In the gas phase, aluminum (Al) has an electron affinity of 0.43 eV as a free atom.

The electron affinity of silicon (Si) is 1.39 eV.

Tables give the electron affinity of phosphorus (P) as 0.75 eV.

Sulfur (S) has an electron affinity of 2.08 eV.

The electron affinity of chlorine (Cl) is 3.61 eV.

What is the electron affinity of argon (Ar)? It is zero or negative, since the atom doesn't bind an extra electron.